Within r2SCAN+rVV10 with HSE06 band edges, a MoSi2 (110) contact on Sr2PdO3 (001) (remark: this method failed a lab check: a barrier's change between two metals on one substrate) is found to have an electron barrier of 0.488 eV and a hole barrier of 1.54 eV. Within r2SCAN+rVV10, MoS2 (space group P6_3/mmc) is found to have a hole mass (in the ab plane) of 1.2 m_e and a hole mass (along c) of 0.73 m_e. When it is measured, the hole mass is 0.8 m_e (2H, in the basal plane, 20 K, ARPES).